chalcopyrite CuGaS2: calculated and measured properties

Heat capacity at 300 K
- calculated, r2SCAN: 90.36 J/(K mol CuGaS2)
- calculated, r2SCAN+rVV10, quasi-harmonic to first order, at constant pressure, with the electrons' part, if any: 90 J/(K mol CuGaS2)
- calculated, PBEsol: 90.12 J/(K mol CuGaS2)
- calculated, PET-OMAD-S (machine-learned potential): 90.4 J/(K mol CuGaS2)
- lab: 89.2 J/(mol K) (heat capacity, single crystal)

Thermal expansion at 300 K
- calculated, r2SCAN+rVV10, quasi-harmonic to first order: 8.6 10⁻⁶/K
- calculated, r2SCAN+rVV10: 8.9 10⁻⁶/K
- calculated, PBEsol: 7.52 10⁻⁶/K
- calculated, r2SCAN: 8.775 10⁻⁶/K
- calculated, PET-OMAD-S (machine-learned potential): 7.683 10⁻⁶/K
- lab: 8.83 10⁻⁶/K (295 K, quoted from Yamamoto et al. 1979)
- lab: 7.7 10⁻⁶/K

Debye temperature
- calculated, PET-MAD-S 1.6+D3(BJ) (machine-learned potential): 343.5 K
- calculated, PET-OMAD-S (machine-learned potential): 348.3 K
- calculated, PET-MAD-S 1.6 (machine-learned potential): 345.5 K
- calculated, r2SCAN: 371.4 K
- calculated, PET-OMat-S (machine-learned potential): 356.6 K
- calculated, PBEsol: 368 K
- lab: 356 K (T to 0 K limit)